First-principles data

Experimentally, PdLi2O2 (Immm) has a volume of 10.41 Å³/atom (diffraction). Calculations on PdLi2O2 in No. 71 with DFT (r2SCAN) yield a volume of 10.3 Å³ per atom.

Calculations on Ga2PAs in No. 8 ((010) biaxial strain, ε = +2%) with DFT (r2SCAN) yield a volume of 22.1 Å³ per atom.

In the lab, unstrained CaNb2O6 (Pbcn) shows a volume of 12.41 Å³/atom (diffraction). With BEEF-vdW, we obtain for CaNb2O6 in C2/m (+0.5% biaxial strain in the (001) plane) a volume of 14.4 Å³ per atom.

With DFT (r2SCAN), we obtain for Ir2PtNa2Se6 in No. 12 a volume of 22.5 Å³ per atom.

Calculations on TiCs4S4 in No. 137 with r2SCAN+rVV10 yield a volume of 36.5 Å³ per atom.

With DFT (PBEsol), we obtain for MoHfN2 in No. 59 a volume of 10.6 Å³ per atom.

Calculations on TaZrN3 in No. 73 with DFT (r2SCAN) yield a volume of 12.3 Å³ per atom.

With MACE-MPA-0 (machine-learned potential), we obtain for tantalum phosphide in No. 109 ((001) biaxial strain, ε = -1.6%) a volume of 15.2 Å³ per atom.

Calculations on In5GaAs2Bi4 in No. 5 with r2SCAN+D3(BJ)-ATM+SOC yield a volume of 33.5 Å³ per atom.

With MACE-MPA-0 (machine-learned potential), we obtain for CdFeGe2As4 in No. 82 a volume of 23.9 Å³ per atom.

With DFT (r2SCAN), we obtain for CrYGe3 in No. 194 a volume of 18.5 Å³ per atom.

With DFT (r2SCAN), we obtain for AlRu4FeB2 in No. 187 a volume of 11.8 Å³ per atom.

Measurements on NaNO2 (Imm2) find a volume of 13.00 Å³/atom (30 K, diffraction). With revPBE0, we obtain for sodium nitrite in No. 44 a volume of 14.3 Å³ per atom.

Calculations on SnPbZr3C2 in No. 10 with DFT (r2SCAN) yield a volume of 18.1 Å³ per atom.

With SevenNet-l3i5 (machine-learned potential), we obtain for Zr5TaRu8Ga2 in P2/m (+0.8% biaxial strain in the (100) plane) a volume of 16.7 Å³ per atom.

Calculations on V3AsN in No. 63 with DFT (PBEsol) yield a volume of 11.6 Å³ per atom.